WC gives tetragonal ordered In0.5Al0.5P [P-4m2] (same cell size and shape as GaAlP2) a theoretical minimum direct band gap of 1.703 eV. As measured, In0.5Al0.5P (alloy, F-43m) has a smallest direct gap of 2.61 eV (film, 6e+17 carriers per cm³, p-type cladding layer in laser structure, photoreflectance).

r2SCAN gives CaSmCoO4 [I4mm] a mean atomic volume of 11.6 Å3/atom.

PBE gives double perovskite LiBa2ReO6 [Fm-3m] a formation enthalpy of -2.37 eV per atom.

PBEsol predicts that ε-H2Ti [I4/mmm] (+1.12% [001]/[110] shear strain) has a ⟨d_NN⟩ of 1.893 angstrom, a shortest Ti–X distance (X in the first shell) of 1.893 angstrom and a maximum distance from Ti to its first-shell neighbors of 1.898 angstrom.

PBEsol gives rock-salt HLi a lattice parameter a of 3.974 angstrom, a density of 0.841 g/cm^3, a ⟨d_NN⟩ of 1.987 angstrom and an average distance from Li to its 6 nearest neighbors of 1.987 angstrom. Experiment gives HLi (Fm-3m) a = 4.083 Å (fcc) and a density of 0.78 g/cm³ (288 to 293 K).

r2SCAN gives tetragonal CsNaS [P4/nmm] (under an applied pressure of 1 GPa) a theoretical VBM–CBM gap of 3.02 eV.

HSE06 predicts that antifluorite Be2C (+1.6% uniaxial deformation along [111]) has a theoretical VBM–CBM gap of 1.90 eV.

PBE predicts that orthorhombic F3NaPd [Cmcm] has a theoretical VBM–CBM gap of 1.01 eV.

PBEsol gives tetragonal AlRu2Ti [P4/mmm] a formation enthalpy of -0.73 eV per atom.

G0W0@r²SCAN gives hexagonal LiO4PSr a lowest direct r2SCAN+G0W0 bandgap of 7.78 eV and a minimum direct gap minus fundamental gap from G0W0 on top of r2SCAN of 0.26 eV.

r2SCAN gives hexagonal CHfRuW [P-6m2] a formation enthalpy of -0.31 eV per atom.

r2SCAN gives hexagonal BBaNdO4 [P-62m] a high-frequency dielectric constant ε_∞ of 3.50, a frequency of the lowest Γ-point optical mode of 54 1/cm, a maximum zone-center phonon frequency with LO-TO splitting of 1363 1/cm and a mean polar phonon frequency of 151 1/cm.

r²SCAN+rVV10 predicts that hexagonal AuCs [P63/mmc] has a density of 7.07 g/cm^3, an energy above the lowest-energy combination of other phases of 6 meV/atom, a cohesion energy of 2.61 eV per atom and a N(E_F) of 0.31 per eV per atom. In experiments on AuCs (CsCl type, Pm-3m), the density is 7.065 g/cm³.

PBEsol predicts that rhombohedral ordered MgSi0.5Ge0.5O3 [R3] has an electron effective mass m* of 0.40 m_0.

WC gives cubic ordered K0.5Na1.5O [Pn-3m] a theoretical VBM–CBM gap of 1.54 eV.

PET-MAD-S 1.6 (machine-learned potential) predicts that rock-salt CaSe (-3% biaxial strain parallel to (001)) has a ΔE vs. the undeformed cell of 20.61 meV/atom and an average in-plane normal stress (+ tensile, − compressive) of -4.523 GPa.

r2SCAN gives orthorhombic Mg2N3Nb [Cmc21] an ε_elec from r2SCAN of 5.25.

r2SCAN gives orthorhombic CdNi5P3 [Cmcm] a density of 7.11 g/cm^3, a cohesion energy of 4.21 eV per atom and a N(E_F) of 0.47 per eV per atom.

PBEsol predicts that Zn2HgS3 [P3m1] has a harmonic average of the effective mass of holes over crystal directions of 0.335 m_0.

RPBE gives the (11-21) hexagonal InLaPd surface [P-62m] (remark: on the LaPd side of (11−21), nearest to La and Pd) a RPBE energy of N2 fragments coadsorbed on neighboring sites of -0.05 eV.

HSE06 gives trigonal CaMg2N2 [P-3m1] (-0.8% biaxial strain parallel to (0001)) a theoretical minimum direct band gap of 3.356 eV. Experiment gives unstrained CaMg2N2 (trigonal P-3m1) a band gap of 3.2 eV (powder, 300 K, diffuse reflectance).

r2SCAN gives cubic AtK [Pm-3m] a density of 4.81 g/cm^3 and an energy above the lowest-energy combination of other phases of 53 meV/atom.

PBE predicts that zeta-Nb2O5 (+1% uniaxial deformation along [010]) has an electron effective mass m* of 1.20 m_0. Measurements on Nb2O5 (α) find an electron mass of 4 m_e (oxygen-deficient, n-type, Seebeck effect).

r2SCAN gives hexagonal C2GeNb2Zr [P63/mmc] a magnetic moment of 0.00 μB per atom.